Benchmark for KNiAsO4 (R-3)

Lattice constant c
- calculated, PBE+U: 28.95 Å
- experiment: 28.619 Å (neutron powder diffraction)
- experiment: 28.526 Å

Lattice constant a
- calculated, PBE+U: 5.064 Å
- experiment: 4.972 Å

Néel temperature
- calculated, r2SCAN+U: 13 K
- experiment: 19.5 K